Calculated properties

compound	space group	system	method	remark	result	measured
Ge3P4	Fd-3m, no. 227	-	LDA	-	density of states within about 0.4 eV of the Fermi level 0.507 states/eV per atom	-
Mn3Sn2	Pnma, no. 62	shear strain of +1.8% between the [100] and [010] directions	PBEsol	-	density of states within about 0.4 eV of the Fermi level 0.934 states/eV per atom; spin polarisation near the Fermi level -7.66 %; largest spin moment on one atom 2.433 μB; energy relative to the unstrained cell 1.045 meV/atom; shear stress 1.195 GPa	unstrained Mn3Sn2 (Pnma): ordered moment 3 μB (powder, for Mn, neutron diffraction at low temperature)
Al6CuNi3Pt2	Amm2, no. 38	neutral aluminum vacancy (next to 6 Al, 4 Ni and 4 Pt), 24-atom host supercell	BEEF-vdW	-	density of states within about 0.4 eV of the Fermi level 0.372 states/eV per atom	-
CoGe2Hf2NiSi2	Pm, no. 6	Pm-ordered, unlike-pair fraction 75%	optPBE-vdW	-	density of states within about 0.4 eV of the Fermi level 0.423 states/eV per atom	-
CHf2N	P4/mmm, no. 123	-	r²SCAN	-	density of states within about 0.4 eV of the Fermi level 0.196 states/eV per atom; energy relative to the Pmm2 order 0.441 meV/atom	-
FeNb4Ta3	P4/mmm, no. 123	-	PBEsol	-	density of states within about 0.4 eV of the Fermi level 1.079 states/eV per atom; spin polarisation near the Fermi level 2.94 %; largest spin moment on one atom 1.050 μB	-
FeMoP2Sr	I-4m2, no. 119	FM configuration	HSE06	-	density of states within about 0.4 eV of the Fermi level 0.279 states/eV per atom; spin polarisation near the Fermi level 5.04 %; largest spin moment on one atom 2.679 μB	-
Ag3Bi	Pmmn	-	HSE06	-	density of states within about 0.4 eV of the Fermi level 0.237 states/eV per atom; highest zone-centre vibration of the computed cell 125.3 cm⁻¹	-
O9Pb3RuTiZr	Amm2, no. 38	ε_biax = -1.2% in the (100) plane	PBEsol	-	density of states within about 0.4 eV of the Fermi level 0.220 states/eV per atom; spin polarisation near the Fermi level -27.35 %; largest spin moment on one atom 1.091 μB; energy relative to the unstrained cell 3.088 meV/atom; mean in-plane stress, positive in tension -3.413 GPa	-
MnPt7	I4/mmm, no. 139	-	r²SCAN	-	density of states within about 0.4 eV of the Fermi level 0.999 states/eV per atom; largest spin moment on one atom 4.273 μB	-
SiTi5	Cmmm, no. 65	titanium-site molybdenum (site 1 of 3), site fraction 1/30	WC	-	density of states within about 0.4 eV of the Fermi level 1.312 states/eV per atom	-
Mo2NbSe2Te4	P3m1, no. 156	neutral molybdenum vacancy (site 2 of 2), 36-atom host supercell	r2SCAN+SOC	doubtful: the cells may differ in a second way, such as a distortion that only some of them made, so their differences needn't come from the stated change	density of states within about 0.4 eV of the Fermi level 0.489 states/eV per atom	-